At the r²SCAN level, Au2LaSi2 in I4/mmm, No. 139 shows a highest zone-centre vibrational wavenumber excluding the longitudinal-optical (LO) shift of 420 cm^-1, a frequency of the lowest-lying optical mode of 55 cm^-1 and a frequency of La vibrating in phase with its periodic images of 101 cm^-1.

At the GGA-PBE level, ZnCdMg2Te4 in P1, No. 1 shows a theoretical largest energy gap near the Fermi level of 1.335 eV and a theoretical E_gap (HOMO-LUMO) of 1.335 eV.

At the RPBE level, pyrochlore Ti2Y2O7 (compare: structure) shows a RPBE equilibrium volume of 12.20 A^3/atom and a RPBE enthalpy of formation ΔHf at 0 K of -3.143 eV/atom. Experimentally, it has a volume of 11.70 Å³/atom (293 K, diffraction) and a formation enthalpy of -3874 kJ/mol, or -3.65 eV/atom (298 K).

At the r²SCAN level, Zn6Na2O7 in C2/m, No. 12 shows a bulk modulus of 85 GPa.

At the r2SCAN+rVV10 level, NiK2Cl6 in Fm-3m, No. 225 shows a crystallographic density Dx of 2.75 g/cm3, a decomposition energy (negative if stable) of -13 meV/atom and an energy of cohesion of 3.10 eV/atom.

At the PBEsol with the coupling to phonons level, PdSr2LiH6 in P4/mmm, No. 123 shows a linear specific heat coefficient of 5.69 mJ/(mol K²).

According to WC, neutral F_i in rhombohedral GaF3 (32-atom cell) has a total magnetic moment per cell of 1 μB and a largest atomic spin magnetic moment of 0.667 μB.

At the RPBE level, a neutral B interstitial in TaNb3C4 in P-6m2 (32-atom cell, from the pure elements) (remark: doubtful: it includes the strain energy of another functional's geometry) shows a defect formation enthalpy ΔHf of 2.4 eV.

According to GGA-PBE, fcc Pt (+1.5% biaxial strain in the (001) plane) has an electronic DOS in a window of about ±0.2 eV centered on the Fermi energy of 1.888 states/eV per atom, a ⟨vF⟩ of 4.005 10⁵ m/s, a directionally averaged bare plasma frequency of 8.457 eV, a ħω_p,ab of 8.438 eV, a c-axis Drude plasma frequency of 8.496 eV and a ρ × λ (directional average) of 3.655 10⁻¹⁶ Ω m². When unstrained Pt (Fm-3m) is measured, the plasma energy is 5.15 eV (Drude fit by eye to infrared optical constants) and the plasma energy is 5.1 eV.

According to r²SCAN, BaTeO3 in P21/m (remark: without LO-TO splitting) has an ω_max(Γ) of 748 cm^-1. Experiment gives BaTeO3 (P21/m) a highest zone-centre phonon of 750 cm⁻¹ (infrared absorption).

According to GGA-PBEsol, hexagonal MoP has a volume per atom of 14 A^3/atom. In experiments on it, the volume is 14.35 Å³/atom (diffraction).

According to r²SCAN, CsSbTeO6 in Imma, No. 74 has a crystallographic density Dx of 5.93 g/cm3, a decomposition energy (negative if stable) of -85 meV/atom and an energy of cohesion of 4.03 eV/atom.

According to GGA-PBE, Nb in Im-3m has a volume per atom of 18 A^3/atom. In the lab, Nb (Im-3m) shows a volume of 17.98 Å³/atom (diffraction).

At the r²SCAN level, Ir4GdSi in Cmmm, No. 65 shows a crystallographic density Dx of 15.82 g/cm3, a decomposition energy (negative if stable) of 75 meV/atom, an energy of cohesion of 6.84 eV/atom and a total density of states (TDOS) at EF of 0.48 per eV per atom.

According to r²SCAN, Cr2SiB2 in P63/mmc has a volume per atom of 10 A^3/atom.

At the GGA-PBE level, MnNiLu2O6 in P2_1/c, No. 14 shows a total magnetic moment per atom of 0.0 μB/atom. Measurements on it find a saturation moment per atom of 0.52 μB (2.5 K, magnetometry).

At the GGA-PBEsol level, WZrC2 in P-6m2, No. 187 (remark: without LO-TO splitting) shows an ω_max(Γ) of 744 cm^-1.

According to GGA-PBEsol, sphalerite (ZnS) (+1.2% biaxial strain in the (001) plane) has a polycrystalline shear wave velocity of 2.870 km/s and a ΘD (elastic) of 355.9 K. Measurements on unstrained ZnS (F-43m) find a transverse speed of sound of 2.776 km/s (295 K, Voigt-Reuss-Hill average of measured elastic constants). Measurements on unstrained ZnS (zincblende, F-43m) find a Debye temperature of 315 K.

At the r2SCAN+rVV10 level, RbTaP2O8 in C2/m, No. 12 shows a ΔEf of -2.7 eV/atom.

At the r²SCAN level, B1 ZrC shows an electronic DOS in a window of about ±0.2 eV centered on the Fermi energy of 0.134 states/eV per atom.

At the GGA-PBEsol level, LaKO2 in R-3m, No. 166 shows a bulk modulus of 71 GPa.

At the WC level, B2 GaCo in Pm-3m, No. 221 shows an electronic DOS in a window of about ±0.2 eV centered on the Fermi energy of 0.596 states/eV per atom, a ⟨vF⟩ of 2.759 10⁵ m/s, a directionally averaged bare plasma frequency of 4.251 eV and a ρ × λ (directional average) of 13.78 10⁻¹⁶ Ω m².

According to r2SCAN+rVV10, RbIBr2 in Pnma, No. 62 has an εs of 7.

At the HSE level, IrAg2LiF6 in R-3, No. 148 shows a theoretical electronic band gap of 3.0 eV.